## Y2Ni4In3 (Cmce)
DFT-r2SCAN results
reflectivity at 450 nm: 49 %
reflectivity at 550 nm: 49 %
reflectivity at 633 nm: 53 %
reflectivity at 650 nm: 54 %

## KCuSe (P63/mmc)
HSE12s results
calculated lowest direct bandgap: 1.491 eV

## HgCdS<sub>2</sub> (No. 33)
MACE-MPA-0 (machine-learned potential) results
average volume per atom: 26.7 A^3/atom

## O'3-NaNiO2 (C2/m), (10-1) surface
r2SCAN+U+rVV10 results
surface ionisation energy: 4.80 eV

## La2CoGa (R3m)
DFT-r2SCAN results
formation energy: -0.25 eV/atom

## BaSrAu2 (P4/mmm)
DFT-r2SCAN results
reflectivity at 450 nm: 16 %
reflectivity at 550 nm: 39 %
reflectivity at 633 nm: 49 %
reflectivity at 650 nm: 51 %

## V4SiGe3 (R3)
PET-OMAD-S (machine-learned potential) results
polycrystalline shear modulus in the Voigt-Reuss-Hill approximation: 82.80 GPa
Young's modulus (Voigt–Reuss–Hill average): 213.2 GPa
highest Γ-point phonon frequency of the simulation cell: 425.4 cm-1
ΔE<sub>mix</sub> vs. P213 VGe and P213 VSi: 4.749 meV atom⁻¹
Poisson's ratio (Voigt–Reuss–Hill average): 0.287
longitudinal wave velocity of the polycrystalline aggregate: 6.377 km s⁻¹

## Pb<sub>2</sub>Tl<sub>2</sub>S<sub>3</sub> (No. 12), biaxially strained by +1% in the (001) plane
rVV10 results
minimum optical phonon frequency ω<sub>min</sub> at the Γ point (imaginary modes negative): 35.44 cm-1

## monoclinic HfO2 (P21/c), Al on Hf's site next to Mg on Hf's site
DFT-HSE06 results
metastable (2-/3-) CTL above the VBM: 1.72 eV
metastable (2-/3-) CTL below the CBM: 3.97 eV

## Cd<sub>4</sub>HgO<sub>5</sub> (No. 87)
DFT-HSE06 results
calculated E<sub>gap</sub> with SO coupling: 0.00 eV

## C<sub>22</sub>H<sub>18</sub>Br<sub>4</sub>O<sub>4</sub> (No. 12)
r2SCAN+rVV10 shifted to the HSE06 gap results
calculated blueshift of the absorption onset from the bandgap: 0.00 eV
direct optical absorption onset E<sub>onset</sub> at 10 μm⁻¹: 0.73 eV

## EuK<sub>4</sub>P<sub>2</sub>S<sub>8</sub> (No. 72), for T = 300 K
r2SCAN+rVV10 results
κ<sub>lat</sub>: 0.57 W/(m·K)
isotope-pure lattice thermal conductivity (LTC): 0.57 W/(m·K)
polycrystalline lattice thermal conductivity (100 nm grain size): 0.52 W/(m·K)
phonon thermal diffusivity: 0.39 mm²/s
constant-volume volumetric heat capacity ρc_v: 1.46 MJ/(m³ K)
mode-heat-capacity-weighted average anharmonic linewidth as a percentage of frequency: 5.9

## HgCaAsCl (No. 166)
HSE06+D3(BJ) results
m<sub>e</sub>*: 0.11 m₀

## PbIn<sub>6</sub>Pt<sub>2</sub>Ce (No. 139)
r2SCAN+rVV10 results
remark: the magnetic order is undecided
net magnetization: 0.00 μ_B/atom

## AlCuSeS (No. 24)
DFT-r2SCAN results
vibrational Helmholtz energy A<sub>vib</sub> at 50 K: 40 meV atom⁻¹
vibrational Helmholtz energy A<sub>vib</sub> at 100 K: 37 meV atom⁻¹
vibrational Helmholtz energy A<sub>vib</sub> at 200 K: 20 meV atom⁻¹
vibrational Helmholtz energy A<sub>vib</sub> at 298 K: -6 meV atom⁻¹
vibrational Helmholtz energy A<sub>vib</sub> at 600 K: -128 meV atom⁻¹
vibrational Helmholtz energy A<sub>vib</sub> at 1000 K: -348 meV atom⁻¹

## Al<sub>2</sub>Cu<sub>3</sub>Ni (No. 65)
SevenNet-0 (machine-learned potential) results
average volume per atom: 12.5 A^3/atom

## HfGa (Pbcm)
DFT-r2SCAN results
average volume per atom: 18.3 A^3/atom
experimental value: volume 18.35 Å³/atom (diffraction)

## Au<sub>3</sub>Pd<sub>12</sub>Sb (No. 123)
DFT-r2SCAN results
mean energy for a set of vacant lattice sites: 0.58 eV

## MoWNb<sub>2</sub>O<sub>8</sub> (No. 65)
DFT-r2SCAN results
longitudinal wave velocity of the polycrystalline aggregate: 7.197 km s⁻¹
isotropic aggregate V<sub>S</sub>: 3.620 km s⁻¹
Debye temperature from elastic constants: 534.2 K

## BiFe<sub>2</sub>Sr<sub>2</sub>AsN (No. 8), (1,1) superlattice
DFT-r2SCAN results
remark: not the ground state; doubtful
B<sub>0</sub>: 61 GPa

## Al<sub>3</sub>Co<sub>2</sub>Ti (No. 123)
DFT-r2SCAN results
Ti 3d PDOS at E<sub>F</sub> (states/eV/Ti atom): 1.18
Co 3d PDOS at E<sub>F</sub> (states/eV/Co atom): 0.43
Al 3p PDOS at E<sub>F</sub> (states/eV/Al atom): 0.15

## Rb2MoSe4 (#62)
r2SCAN+rVV10 results
average Bader volume per Rb atom: 28.2 Å3
average Bader volume per Mo atom: 16.5 Å3
average Bader volume per Se atom: 38.9 Å3

## PuAc<sub>2</sub>O<sub>6</sub> (No. 58)
r2SCAN+U results
NN Pu–O separation: 1.97 Å
NN Ac–O separation: 2.43 Å

## PrH<sub>2</sub> (No. 225)
DFT-r2SCAN results
11 component of the elastic stiffness tensor in Voigt notation: 108 GPa
12 component of the elastic stiffness tensor in Voigt notation: 53.2 GPa
44 component of the elastic stiffness tensor in Voigt notation: 57.5 GPa

## rhombohedral BiBaO<sub>3</sub>, +2.25% equibiaxial strain in (11-20), other strain components zero
DFT-r2SCAN results
remark: doubtful: the cells may differ in a second way, such as a distortion that only some of them made, so their differences needn't come from the stated change; without LO-TO splitting
highest optical phonon frequency at Γ: 485 cm-1
experimental value: unstrained BiBaO3 (monoclinic distorted perovskite, C2/m): highest zone-centre phonon 570 cm⁻¹ (Raman scattering)

## Bi<sub>2</sub>CaSr<sub>2</sub> (No. 72)
r2SCAN+rVV10 shifted to the HSE06 gap results
calculated blueshift of the absorption onset from the bandgap: 0.34 eV
direct optical absorption onset E<sub>onset</sub> at 10 μm⁻¹: 1.78 eV
optical absorption coefficient for vertical transitions at a wavelength of 589 nm: 20 per μm
maximum theoretical PV efficiency for a 0.5-micrometer-thick absorber (direct absorption only): 25.5 %

## C<sub>13</sub>H<sub>12</sub>N<sub>4</sub>O (No. 4)
r2SCAN+rVV10 results
44 component of the elastic stiffness tensor in Voigt notation: 6.0 GPa
55 component of the elastic stiffness tensor in Voigt notation: 3.7 GPa
66 component of the elastic stiffness tensor in Voigt notation: 6.8 GPa
15 component of the elastic stiffness tensor in Voigt notation: -0.4 GPa
25 component of the elastic stiffness tensor in Voigt notation: 2.2 GPa
35 component of the elastic stiffness tensor in Voigt notation: -0.4 GPa

## Pt<sub>2</sub>Bi<sub>2</sub>O<sub>7</sub> pyrochlore
DFT-HSE06 results
formation energy: -0.81 eV/atom

## GaInPbF<sub>6</sub> (No. 149)
DFT-r2SCAN results
valence-band hole effective mass within the ab plane: 2.1 m₀
hole mass parallel to the c-axis: 1.9 m₀

## NbWB (Cmcm)
DFT-r2SCAN results
Im ε<sub>inter</sub> at ħω = 3 eV: 19
Im ε<sub>inter</sub> at ħω = 5 eV: 18

## VTi<sub>2</sub>WC<sub>4</sub> (No. 160)
optB88-vdW results
DOS within ~0.2 eV of E<sub>F</sub>: 0.442 states/eV per atom

## LaTaO4 (Cmc21)
DFT-r2SCAN results
modulus of rigidity (G): 71.7 GPa
Young's modulus: 184 GPa
Poisson's ratio ν: 0.28
ρ<sub>calc</sub>: 7.76 g/cm3
incompressibility K: 127 GPa
universal anisotropy index A^U: 1.0